| formula | space group | case | functional | remark | result | expt. |
|---|---|---|---|---|---|---|
| YPd | Cmcm, #63 | - | r2SCAN meta-GGA | without LO-TO splitting | highest Γ-point phonon frequency 169 cm^-1 | - |
| Tl₅Nb₂S₄Br₉ | Immm, #71 | - | r²SCAN+rVV10 shifted to the HSE06 gap | - | calculated absorption onset relative to the band gap 0.49 eV; direct absorption onset at α = 10 μm⁻¹ 3.65 eV; direct optical absorption coefficient α at λ = 589 nm 0.00 per μm; η_max of an ideal 0.5 μm thick solar cell (direct transitions only) 4.2 % | - |
| YSc₂N | R3̄m, #166 | - | r2SCAN meta-GGA | - | largest sphere-integrated spin magnetisation 0.28 Bohr magnetons | - |
| Y₃ScAl₄(101) | P4/mmm, #123 | Y-terminated, with Y beneath | r2SCAN meta-GGA | - | vacuum work function 3.23 eV | - |
| orthorhombic Bi₂Se₃ | Pnma, #62 | V_Se, Wyckoff position 4c at (0.22, 0.25, 0.3) | DD-RSH-CAM | further charges may be stable | (+2/0) defect level above the top of the valence band 1.25 eV; (+2/0) defect level below the bottom of the conduction band 0.22 eV | - |
| La2Pd2O7 | Fd-3m | - | r2SCAN meta-GGA | - | gravimetric heat capacity at constant volume (298 K) 0.359 kJ/(kg K) | - |
| β-Ti3Au | Pm-3n | - | r2SCAN meta-GGA | - | volume per atom 16.5 A^3/atom | volume 16.54 Å³/atom (diffraction) |
| KAlSiO₄ | I4̄, #82 | neutral V_Al, 28-atom simulation cell | GGA-PBEsol | - | net spin magnetisation per cell 3 Bohr magnetons; maximum atom-resolved spin moment 0.464 Bohr magnetons | - |
| Pd₂HfS₆ | R3̄m, #166 | - | r²SCAN+rVV10 | - | K_0 42 GPa | - |
| Ti₆AgAu | Pm3̄, #200 | - | PBEsol+DMFT | - | largest long-lived d-shell local moment in the paramagnetic state 0.217 Bohr magnetons; largest instantaneous d-shell moment m_inst 1.679 Bohr magnetons; ratio of the quasiparticle effective mass to the band mass 1.249 | - |
| δ-GeS2 | I41/acd | - | r²SCAN+rVV10 | - | K_0 18 GPa | GeS2 (amorphous): bulk modulus 13.5 GPa |
| Ni₃Si/InAlAs₂(001) | - | - | r2SCAN meta-GGA | - | areal energy density of the interface 1.48 J/m2 | - |
| Mg₂Ti₄CN | P3̄m1, #164 | - | GGA-PBEsol | without LO-TO splitting | highest Γ-point phonon frequency 659 cm^-1 | - |
| Ca₄GeN₄ | P2₁/c, #14 | Geᵢ | r²SCAN with HSE06 band edges | further charges may be stable | ZPL for capture of a valence-band hole (initial charge state 0) 1.36 eV; reorganization energy for hole capture by the q = 0 defect 0.57 eV; mean phonon energy ħω for hole capture at q = 0 43 meV; classical barrier ΔE_b for non-radiative hole capture in the 0 charge state 0.28 eV; free-to-bound emission peak (radiative hole capture, initial q = 0) 0.79 eV; spectral width of the emission at T = 300 K (h⁺ capture, initial q = 0) 0.45 eV | - |
| C14H16N2O6Zn | P-1 | - | r²SCAN+rVV10 | - | hull distance 138 meV per atom; energy of cohesion 4.89 eV per atom; ρ_calc 1.74 g/cc | - |
| Rh₂ZnAl | Fm3̄m, #225 | ε_[001] = +1%, uniaxial | HSE06 hybrid DFT | - | calculated E_gap 0.00 eV | - |
| Mg₅Au₄Ge | P4/mmm, #123 | - | r2SCAN meta-GGA | - | Ge-site V_zz -3.40 ×10²¹ V/m²; electric field gradient asymmetry η at the germanium nucleus 0.00; abs(C_Q) for Ge 16.1 MHz; highest Ge NQR frequency 2.69 MHz | - |
| Cd₃SSe₂ | P3m1, #156 | ε_[0001] = +1.2%, uniaxial | Stillinger-Weber (force field) | - | strain energy per atom 1.134 meV per atom; longitudinal stress in uniaxial tension (+) or compression (−) 1.134 GPa | - |
| NaO₃ | P2₁, #4 | - | HSE06 hybrid DFT | doubtful: it relaxed to a cell whose proportions differ from the given one's by over 8% | density of states within about 0.2 eV of the Fermi energy 0.498 states/eV per atom | - |
| BaAlGe | P6̄m2, #187 | - | r2SCAN meta-GGA | - | vibrational free energy at 50 K 26 meV per atom; vibrational free energy at 100 K 20 meV per atom; vibrational free energy at 200 K -6 meV per atom; vibrational free energy at 298 K -42 meV per atom; vibrational free energy at 600 K -196 meV per atom; vibrational free energy at 1000 K -460 meV per atom | - |
| C₆H₂K₂N₂O₄ | Pnma, #62 | - | r²SCAN+rVV10 | - | electron DOS mass m_de 1.9 m_0; effective density of states at the conduction band edge at 300 K 6.6e+19 per cm³; ΔE to next CB 0.00 eV; m_h 8.1 m_0; m_dh* 8.5 m_0; effective density of states in the valence band at 300 K 6.2e+20 per cm³ | - |
| low quartz (SiO₂) | - | (F_O–F_O) defect complex | r2SCAN meta-GGA | - | (+2/0) defect level above the top of the valence band 2.51 eV; (0/-2) defect level above the top of the valence band 6.22 eV | - |
| MgPbGeO₄ | Pmc2₁, #26 | - | HSE06 hybrid DFT | - | volume per atom 12.8 A^3/atom | - |
| Al₀.₆Zr₀.₄O₁.₀₃N₀.₄₄ gate dielectric on GaN | - | - | dielectric-dependent PBE0 | a learned potential made the glass | calculated E_g (insulator) 4.873 eV | - |